We ran DFT-r2SCAN on KTa20Te10 (space group I4/m, tetragonal) and found that its E_f is -0.27 eV per atom. When BaSc2P2 (space group P-3m1, trigonal) is calculated with r2SCAN+rVV10, the E_f is -1.29 eV per atom. We ran revPBE+D3 on cotunnite (PbCl2) (space group Pnma) and found that its E_f is -1.33 eV per atom. When it is measured, the formation enthalpy is -359.5 kJ/mol (at 298 K). When MgO (space group Fm-3m, cubic) is calculated with DFT-r2SCAN, the E_f is -2.97 eV per atom. In experiments on MgO (Fm-3m), the formation enthalpy is -3.118 eV/atom (NaCl type, 298 K). We ran DFT (LDA) on Hg3ZnS2Te2 (space group P3m1) and found that its E_f is -0.27 eV per atom. We ran MACE-MPA-0 (machine-learned potential) on Ni9InSb2 (space group P-3m1, trigonal) and found that its E_f is -0.13 eV per atom. When Ba3CdSi2O8 (space group P-3m1, trigonal) is calculated with DFT-r2SCAN, the E_f is -2.97 eV per atom. When Zr3C (space group R-3c, rhombohedral) is calculated with DFT-r2SCAN, the E_f is -0.45 eV per atom. We ran DFT (LDA) on Cd2La3YO8 (space group Amm2, orthorhombic) and found that its E_f is -2.70 eV per atom. When BaCaCoO4 (space group P2_1/m, monoclinic) is calculated with r2SCAN+U, the E_f is -2.24 eV per atom. We ran WC on AgAu2InBi2 (space group P-4m2) and found that its E_f is 0.05 eV per atom. We ran vdW-DF3-opt2 on MgSb2Te4 (space group R-3m, rhombohedral) and found that its E_f is -0.32 eV per atom. When Fe10AlB3 (space group Fm-3m, cubic) is calculated with DFT-r2SCAN, the E_f is -0.12 eV per atom. When GdPd3 (space group Pm-3m, cubic) is calculated with vdW-DF3-opt2, the E_f is -0.87 eV per atom. Experiment gives it a formation enthalpy of -319 kJ/mol (powder, direct synthesis calorimetry). We ran DFT-r2SCAN on Ca2Zn4InAl3 (space group P-4m2, tetragonal) and found that its E_f is -0.29 eV per atom. When La2Si2O7 (space group C2/m, monoclinic) is calculated with DFT-PBEsol, the E_f is -3.27 eV per atom. We ran r2SCAN+rVV10 on NaTl2SbCl6 (space group P2_1/c, monoclinic) and found that its E_f is -1.36 eV per atom. We ran r2SCAN+rVV10 on Sc4BS3 (space group Cmmm, orthorhombic) and found that its E_f is -1.82 eV per atom. We ran DFT (LDA) on VGeO4 (space group I-4, tetragonal) (remark: doubtful: it includes the strain energy of another functional's geometry) and found that its E_f is -2.13 eV per atom. We ran DFT-r2SCAN on a chemically disordered alloy of Gd0.5Y0.5AlO3 (space group Pnma, orthorhombic) and found that its E_f is -3.61 eV per atom. When NaCmSiO4 (space group Pnma, orthorhombic) is calculated with DFT-r2SCAN, the E_f is -3.08 eV per atom. When Rh7Zn (space group Fm-3m, cubic) is calculated with DFT-r2SCAN, the E_f is -0.09 eV per atom. We ran BEEF-vdW on MnFe3PdNi5 (space group Pmm2, orthorhombic) and found that its E_f is -0.04 eV per atom. When CaPd2NiGa4 (space group R-3m, rhombohedral) is calculated with PET-OMat-S (machine-learned potential), the E_f is -0.52 eV per atom.